Task: estimate the GGA-PBEsol result for monoclinic Cu₂SiS₃ (under biaxial strain of +3% in the (001) plane).
Answer: cell volume per atom 18 Å³ per atom

Task: estimate the r²SCAN result for Cr₇Al₂ (P3̄m1).
Answer: cell volume per atom 12 Å³ per atom

Q: What does vdW-DF-cx give for FeZn (P4/mmm)?
A: The cell volume per atom is 12 Å³ per atom.

Task: estimate the r2SCAN+rVV10 result for W₂MoSe₂S₄ (P3m1).
Answer: cell volume per atom 19 Å³ per atom

Task: estimate the r²SCAN result for CaAu₄Si (Cmcm).
Answer: cell volume per atom 19 Å³ per atom

Task: estimate the GGA-PBEsol result for β-MoGe₂.
Answer: cell volume per atom 15 Å³ per atom
As measured, MoGe2 (Pnma) has a volume of 15.65 Å³/atom (diffraction).

Q: What does HSE give for BaSr₂In₆O₁₂ (P6̄)?
A: The cell volume per atom is 14 Å³ per atom.

Task: estimate the r²SCAN result for Er4CdS2 (Cmcm).
Answer: cell volume per atom 24 Å³ per atom

Q: What does r²SCAN give for Hf₄Co₂AsP (Pm)?
A: The cell volume per atom is 17 Å³ per atom.

Q: What does HISS give for HgGaAsS (R3m)?
A: The cell volume per atom is 24 Å³ per atom.

Q: What does HSE give for chalcopyrite ZnSiP2 (I-42d) (-1.6% biaxial strain in the (001) plane)?
A: The cell volume per atom is 19 Å³ per atom.

Task: estimate the r²SCAN result for PdSiS3 (C2/m).
Answer: cell volume per atom 26 Å³ per atom